First-principles data

| crystal | symmetry | system | functional | result | measured |
|---|---|---|---|---|---|
| monoclinic YTiO$_{3}$ | Cc, #9 | for T = 300 K | r²SCAN+U | κ$_{ph}$ 5.1 W m⁻¹ K⁻¹; κ$_{L}$ (isotopically pure) 5.1 W m⁻¹ K⁻¹; lattice thermal conductivity at a grain size of 100 nm 3.3 W m⁻¹ K⁻¹; lattice thermal diffusivity 2.0 mm²/s; C$_{V}$/V 2.54 MJ/(m³ K); heat-capacity-weighted anharmonic phonon linewidth as a percentage of frequency 2.2 | - |
| trigonal BaSnTeO$_{6}$ | P$\bar{3}$1c, #163 | for T = 600 K | r2SCAN | a-axis lattice thermal conductivity 3.8 W m⁻¹ K⁻¹; κ$_{L}$,b 3.8 W m⁻¹ K⁻¹; phonon thermal conductivity parallel to c 1.8 W m⁻¹ K⁻¹ | - |
| gamma-Y$_{2}$Si$_{2}$O$_{7}$ | - | for T = 300 K | r2SCAN | a-axis lattice thermal conductivity 5.5 W m⁻¹ K⁻¹; κ$_{L}$,b 5.7 W m⁻¹ K⁻¹; phonon thermal conductivity parallel to c 6.2 W m⁻¹ K⁻¹ | Y2Si2O7 (C2/m): thermal conductivity 6.3 W/(m K) (polycrystal, 295 K, steady-state thermoreflectance) |
| trigonal AgMgIrF$_{6}$ | P$\bar{3}$1c, #163 | for T = 600 K | r2SCAN | κ$_{ph}$ 1.1 W m⁻¹ K⁻¹; κ$_{L}$ (isotopically pure) 1.1 W m⁻¹ K⁻¹; lattice thermal conductivity at a grain size of 100 nm 1.0 W m⁻¹ K⁻¹; lattice thermal diffusivity 0.39 mm²/s; C$_{V}$/V 2.80 MJ/(m³ K); heat-capacity-weighted anharmonic phonon linewidth as a percentage of frequency 7.6 | - |
| rhombohedral ZnBeS$_{2}$ | R3m, #160 | for T = 300 K | r2SCAN | κ$_{ph}$ 26 W m⁻¹ K⁻¹; κ$_{L}$ (isotopically pure) 28 W m⁻¹ K⁻¹; lattice thermal conductivity at a grain size of 100 nm 12 W m⁻¹ K⁻¹; lattice thermal diffusivity 13 mm²/s; C$_{V}$/V 2.02 MJ/(m³ K); heat-capacity-weighted anharmonic phonon linewidth as a percentage of frequency 0.77 | - |
| hexagonal NaSnP | P6$_{3}$mc, #186 | for T = 600 K | r²SCAN+rVV10 | a-axis lattice thermal conductivity 2.3 W m⁻¹ K⁻¹; κ$_{L}$,b 2.3 W m⁻¹ K⁻¹; phonon thermal conductivity parallel to c 0.77 W m⁻¹ K⁻¹ | - |
| YHfSbO6 | P-31c | at 600 K | r2SCAN | a-axis lattice thermal conductivity 4.6 W m⁻¹ K⁻¹; κ$_{L}$,b 4.6 W m⁻¹ K⁻¹; phonon thermal conductivity parallel to c 3.4 W m⁻¹ K⁻¹ | - |
| Ga4SiO8 | C2/m | at 300 K | r2SCAN | a-axis lattice thermal conductivity 7.6 W m⁻¹ K⁻¹; κ$_{L}$,b 16 W m⁻¹ K⁻¹; phonon thermal conductivity parallel to c 9.8 W m⁻¹ K⁻¹ | - |
| orthorhombic SrMn$_{2}$S$_{4}$ | Fdd2, #43 | for T = 600 K | r2SCAN | a-axis lattice thermal conductivity 1.6 W m⁻¹ K⁻¹; κ$_{L}$,b 1.1 W m⁻¹ K⁻¹; phonon thermal conductivity parallel to c 1.2 W m⁻¹ K⁻¹ | - |
| triclinic Hf$_{2}$MoO$_{6}$ | P$\bar{1}$, #2 | for T = 300 K | r²SCAN+U | κ$_{ph}$ 19 W m⁻¹ K⁻¹; κ$_{L}$ (isotopically pure) 20 W m⁻¹ K⁻¹; lattice thermal conductivity at a grain size of 100 nm 11 W m⁻¹ K⁻¹; lattice thermal diffusivity 7.0 mm²/s; C$_{V}$/V 2.79 MJ/(m³ K); heat-capacity-weighted anharmonic phonon linewidth as a percentage of frequency 1.3 | - |
| rhombohedral Nb$_{2}$Ru$_{3}$Sn$_{2}$ | R3m, #160 | for T = 300 K | r2SCAN | a-axis lattice thermal conductivity 10 W m⁻¹ K⁻¹; κ$_{L}$,b 10 W m⁻¹ K⁻¹; phonon thermal conductivity parallel to c 9.7 W m⁻¹ K⁻¹ | - |
| trigonal MnPtTeO$_{6}$ | P$\bar{3}$1c, #163 | for T = 300 K | r²SCAN+U | κ$_{ph}$ 13 W m⁻¹ K⁻¹; κ$_{L}$ (isotopically pure) 13 W m⁻¹ K⁻¹; lattice thermal conductivity at a grain size of 100 nm 7.5 W m⁻¹ K⁻¹; lattice thermal diffusivity 5.1 mm²/s; C$_{V}$/V 2.57 MJ/(m³ K); heat-capacity-weighted anharmonic phonon linewidth as a percentage of frequency 0.81 | - |
| InCrO3 | R-3 | at 300 K | r²SCAN+U | a-axis lattice thermal conductivity 15 W m⁻¹ K⁻¹; κ$_{L}$,b 15 W m⁻¹ K⁻¹; phonon thermal conductivity parallel to c 16 W m⁻¹ K⁻¹ | - |
| tetragonal Ba$_{2}$MnTaO$_{6}$ | I4/mmm, #139 | for T = 300 K | r²SCAN+U | κ$_{ph}$ 6.8 W m⁻¹ K⁻¹; κ$_{L}$ (isotopically pure) 6.9 W m⁻¹ K⁻¹; lattice thermal conductivity at a grain size of 100 nm 4.7 W m⁻¹ K⁻¹; lattice thermal diffusivity 2.7 mm²/s; C$_{V}$/V 2.51 MJ/(m³ K); heat-capacity-weighted anharmonic phonon linewidth as a percentage of frequency 1.7 | - |
| rhombohedral Zn$_{3}$Al$_{2}$Te$_{6}$ | R3, #146 | for T = 300 K | r²SCAN+rVV10 | a-axis lattice thermal conductivity 4.6 W m⁻¹ K⁻¹; κ$_{L}$,b 4.6 W m⁻¹ K⁻¹; phonon thermal conductivity parallel to c 5.0 W m⁻¹ K⁻¹ | - |
| CrMoSiO6 | P42nm | at 600 K | r²SCAN+U | κ$_{ph}$ 13 W m⁻¹ K⁻¹; κ$_{L}$ (isotopically pure) 13 W m⁻¹ K⁻¹; lattice thermal conductivity at a grain size of 100 nm 8.3 W m⁻¹ K⁻¹; lattice thermal diffusivity 3.3 mm²/s; C$_{V}$/V 3.86 MJ/(m³ K); heat-capacity-weighted anharmonic phonon linewidth as a percentage of frequency 1.8 | - |